r²SCAN+rVV10 predicts that PbO [R3m] has a density of 10.10 g/cm³, an energy above competing phases of 200 meV/atom and a cohesive energy of 4.05 eV/atom. Experiment gives PbO (phase not stated) a density of 9.5 g/cm³ (given as relative density) and a cohesive energy of 661.5 kJ/mol (standard enthalpy of atomisation at 298 K). r²SCAN+rVV10 predicts that PbGeTe2 [R3m] has a volume of 30 Å³ per atom. DFT-PBE predicts that AgLi [I4$_{1}$/amd] has a density of states within about 0.2 eV of the Fermi level of 0.319 states/eV per atom, a mean Fermi velocity of 8.909 10⁵ m/s, a Drude plasma energy (mean over directions) of 6.760 eV, a Drude plasma energy (in the basal plane) of 6.155 eV, a Drude plasma energy (along c) of 7.830 eV and a resistivity times mean free path, ρλ (mean over directions) of 10.67 10⁻¹⁶ Ω m². DFT-PBE predicts that AgZnPS4 [I-4] has a hole mass (harmonic mean over directions) of 0.739 m_e. r²SCAN+rVV10 gives MgCd$_{2}$TeO$_{6}$ [P2$_{1}$/c] a volume of 11 Å³ per atom. r²SCAN0 gives NaLiCl2 [P4/nmm] an energy of formation of -2.0 eV per atom. DFT-r2SCAN predicts that GaBH$_{4}$ [R3m] has a volume of 11 Å³ per atom. DFT-r2SCAN gives Zn$_{2}$MnO$_{3}$ [Cmc2$_{1}$] a volume of 12 Å³ per atom. revPBE gives ordered CaTe$_{0.5}$S$_{0.5}$ [P4/mmm] a mean electron mass of 0.33 electron masses. PBEsol+DMFT at 600 K predicts that K$_{2}$Mn$_{2}$O$_{3}$ [P2$_{1}$/c] has a magnetic ions' share of the states at the poorer edge of the gap by DMFT, taken as 0 if there is no gap or a wide band sets it of 0.0 %. PET-OMAD-S (machine-learned potential) predicts that B1 RbCl (at p = 0.5 GPa) has a longitudinal speed of sound in a polycrystal of 3.188 km/s, a transverse speed of sound in a polycrystal of 1.714 km/s and an elastic Debye temperature of 175.9 K. Experimentally, RbCl (B1, Fm-3m) at ambient pressure has a transverse speed of sound of 1.62 km/s (polycrystal). Experimentally, RbCl (Fm-3m) at ambient pressure has a longitudinal speed of sound of 3.08 km/s (298 K) and a Debye temperature of 165 K. DFT-r2SCAN gives RbTiF3 [Pm-3m] a density of 4.14 g/cm³, an energy above competing phases of 80 meV/atom and a cohesive energy of 4.75 eV/atom. DFT-r2SCAN gives Ti$_{3}$GaB$_{2}$ [R3m] a volume of 13 Å³ per atom. RPBE gives Mo [Im-3m] a volume of 16 Å³ per atom. In experiments on it, the volume is 15.58 Å³/atom (diffraction). DFT-r2SCAN gives Ba$_{2}$HfWO$_{7}$ [Ama2] an electronic permittivity of 4.33. DFT-r2SCAN gives Sc4Rh7Ge6 [Im-3m] a density of 8.28 g/cm³, an energy above competing phases of -62 meV/atom, a cohesive energy of 5.54 eV/atom and a states at Fermi level of 0.44 per eV per atom. Measurements on Sc4Rh7Ge6 (Im-3m) find a density of 8.269 g/cm³ (U4Re7Si6 type, 293 K). DFT-r2SCAN gives Ta$_{2}$MoB$_{6}$ [P6/mmm] a density of 10.70 g/cm³ and a states at Fermi level of 0.32 per eV per atom. DFT-r2SCAN predicts that Lu$_{6}$MnTl$_{2}$ [P$\bar{6}$2m] has a largest atomic moment of 3.70 μB, a magnetisation of 0.02 T, a size of the spin polarisation at Fermi level of 52 % and a lead of parallel spins over the best other order of 91.8 meV per magnetic atom. DFT-r2SCAN gives Ni$_{4}$SnAs$_{3}$ [Imm2] a density of 8.16 g/cm³, an energy above competing phases of 7 meV/atom, a cohesive energy of 4.09 eV/atom and a states at Fermi level of 0.41 per eV per atom. DFT-r2SCAN gives BeZnSe$_{2}$ [R3m] ((0001) plane strained biaxially by +1.5%) a volume of 20 Å³ per atom. DFT-HSE06 gives PbSnS$_{2}$ [Pmc2$_{1}$] a calculated least direct gap of 1.72 eV. HSE06+D3 gives MgIn2Se4 [I-4] a net moment of 0.0 μB per atom. DFT-r2SCAN predicts that MoFeB$_{3}$ [Cmcm] has a largest atomic moment of 1.56 μB, a magnetisation of 0.00 T, a size of the spin polarisation at Fermi level of 0.0 % and a lead of parallel spins over the best other order of -54 meV per magnetic atom. r²SCAN+rVV10 predicts that Tl$_{3}$Ag$_{2}$SbTe$_{4}$ [C2/m] has a static permittivity of 63.